When tetragonal FeTl5Br8 (I-4, no. 82) is calculated with r2SCAN+U+rVV10, the mean Fe spin moment together with the spin it induces in its surroundings is 5 μ_B.
When tetragonal RhNb2Hf2 (I4/mmm, no. 139) is calculated with r2SCAN, the mean atoms-in-molecules (AIM) charge on Hf is 1.12 e, the mean atoms-in-molecules (AIM) charge on Nb is -0.28 e and the mean atoms-in-molecules (AIM) charge on Rh is -1.68 e.
When CuSi2P3 (Cc) (at 300 K) is calculated with r2SCAN, the heat-carrier mean free path (median) is 510 nm, the median group velocity of heat-carrying phonons is 4.1 km/s and the thermal-conductivity-weighted median phonon lifetime is 100 ps.
We ran r2SCAN+SOC on B3 TiN and found that its mean density of states in a window of roughly ±0.2 eV centred on E_F is 0.392 states/eV per atom and its total energy with respect to the NaCl-type structure is 307.7 meV/atom.
We ran r2SCAN on orthorhombic In6PtRhBa2 (Immm, no. 71) and found that its unscreened Drude plasma energy is 2.50 eV, its lowest plasmon frequency is 10.72 eV, its quasi-static Q_LSPR (−ε_1/ε_2) at 633 nm is 0.03, its absorptance averaged over the solar spectrum in the opaque limit is 43 %, its visible light transmission (VLT) through a 10 nm film is 20 % and its hyperbolic bandwidth is 0.00 eV.
We ran r2SCAN on tetragonal InRhPt2 (I4/mmm, no. 139) and found that its real relative permittivity (n² − k²) at 633 nm is -2.8 and its imaginary permittivity ε″ at 633 nm is 24.
When monoclinic V3S2Se3Te (Cm, no. 8) is calculated with HSE06+D3(BJ), the E_f is -0.87 eV per atom.
We ran r2SCAN+rVV10 on Ta4Ni3Te16 (C2/m) and found that its cell volume per atom is 26.5 Å³/atom.
We ran r2SCAN on the B19 PtV (100) surface (Pmma, no. 51) (PtV termination above PtV) and found that its local magnetic moment of the topmost V atoms is 1.91 μ_B.
When a-Ni50Ti50 is calculated with r2SCAN (remark: a learned potential made the glass; this method failed its lab check), the total thermal conductivity at 600 K is 8.08 W/m-K.
When triclinic C14H18Br2N2Pd (P-1, no. 2) is calculated with r2SCAN+rVV10, the CBM effective mass is 14.00 mₑ.
We ran r2SCAN+rVV10 on monoclinic YAtBr2 (C2/m, no. 12) and found that its m*_e (∥ layers) is 0.85 mₑ, its electron effective mass m_n* (density of states) is 0.96 mₑ, its effective density of states in the conduction band at 300 K is 2.3e+19 cm⁻³, its gap to the next-higher conduction band is 0.33 eV, its hole effective mass m_h* is 3.4 mₑ and its m_h* (∥ layers) is 3.9 mₑ.
We ran r2SCAN+rVV10 on R-3m RbNdO2(0001) on P63mc ZnO(0001)B, fit 3 and found that its work of separation (WoS) is 1.25 J m⁻² and its shortest film–substrate distance is 1.87 Å.
When cubic RuMoVNb (F-43m, no. 216) is calculated with r2SCAN, the mean atoms-in-molecules (AIM) charge on Nb is 0.93 e, the mean atoms-in-molecules (AIM) charge on V is 0.93 e, the mean atoms-in-molecules (AIM) charge on Mo is -0.46 e and the mean atoms-in-molecules (AIM) charge on Ru is -1.40 e.
We ran r2SCAN on tetragonal ZnCdMg30O32 (P4/mmm, no. 123) and found that its frequency of the highest phonon mode is 718 1/cm, its highest longitudinal-optic mode frequency at the Brillouin zone centre is 713 1/cm, its average phonon wavenumber is 388 1/cm, its Debye temperature from the mean phonon frequency is 745 K, its largest gap in the vibrational density of states (VDOS) is 17 1/cm and its zero-point energy is 72.2 meV/atom.
When cubic Laves phase Ni2Y is calculated with r2SCAN, the unscreened Drude plasma energy is 3.02 eV, the lowest plasmon frequency is 13.00 eV, the quasi-static Q_LSPR (−ε_1/ε_2) at 633 nm is 0.24, the absorptance averaged over the solar spectrum in the opaque limit is 37 %, the visible light transmission (VLT) through a 10 nm film is 20 % and the absorptive part ε_2 of the interband dielectric function averaged from 800 to 2500 nm is 53.
When the tetragonal PdCo2Fe3 (110) surface (P4/mmm, no. 123) (3.8 Å slab) is calculated with PBEsol+DMFT, the largest screened d-shell local moment in the paramagnetic phase is 2.759 μ_B and the largest instantaneous d-shell magnetic moment is 2.899 μ_B.
We ran HSE06 on rhombohedral Tl5AuSb2 (R-3m, no. 166) and found that its computed band gap including spin-orbit coupling is 0.00 eV.
When hexagonal Mn3Ir3CrV (P-6m2, no. 187) (-1% uniaxial strain parallel to [11-20]) is calculated with PBEsol, the mean density of states in a window of roughly ±0.2 eV centred on E_F is 1.280 states/eV per atom, the E_strain is 1.705 meV/atom and the uniaxial stress (+ tensile, − compressive) is -4.614 GPa.
When cubic Ir2Si (Fm-3m, no. 225) is calculated with LDA, the E_f is -0.47 eV per atom.
When tetragonal WV2 (I4/mmm, no. 139) is calculated with PBEsol, the mean density of states in a window of roughly ±0.2 eV centred on E_F is 1.169 states/eV per atom and the mean magnitude of the group velocity on the Fermi surface is 4.242 10⁵ m/s.
We ran r2SCAN on Ti3ZnN (P63/mmc) and found that its real relative permittivity (n² − k²) at 633 nm is 5.2 and its imaginary permittivity ε″ at 633 nm is 26.
When monoclinic TiInZnF6 (C2/c, no. 15) is calculated with r2SCAN+U, the magnitude of e²qQ/h at the In site is 35.5 MHz, the frequency of the uppermost In NQR line is 5.85 MHz, the EFG V_zz (Ti) is 7.85 ×10²¹ V/m², the asymmetry parameter η of the Ti EFG tensor is 0.70, the magnitude of e²qQ/h at the Ti site is 46.9 MHz and the frequency of the uppermost Ti NQR line is 9.52 MHz.
We ran r2SCAN+rVV10 on C12H17Cl3N2Pd (P-1) and found that its E_f is -0.16 eV per atom.
We ran HSE06 on hexagonal Tl3AsO4 (P63, no. 173) and found that its electronic contribution to the dielectric constant is 4.08, its refraction index is 2.02, its n_max − n_min is 0.045, its normal-incidence reflectivity from ε_∞ is 0.114 and its α_el is 20.8 Å³ per formula unit.
We ran HSE06 on trigonal MnAgSe2 (P-3m1, no. 164) and found that its computed band gap in one spin channel is 2.30 eV.
When triclinic IrCdRbBrCl5 (P1, no. 1) is calculated with HSE06, the E_f is -1.19 eV per atom.
When tetragonal HfCuF2 (I-4, no. 82) is calculated with r2SCAN (remark: the magnetic order is undecided), the net magnetic moment μ is 0.01 μB per atom.
When monoclinic U2AgLi3Te6 (C2/m, no. 12) is calculated with r2SCAN+rVV10, the E_f is -0.91 eV per atom.
Measurements on InSb (F-43m) find a formation enthalpy of -30.5 kJ/mol. We ran LAK on zinc-blende InSb (F-43m) and found that its E_f is -0.34 eV per atom.
When cubic IrBiSe (P213, no. 198) is calculated with r2SCAN, the cell volume per atom is 21.3 Å³/atom.
We ran HSE06 on ZnSO4 (Pmn21) and found that its computed band gap is 6.23 eV.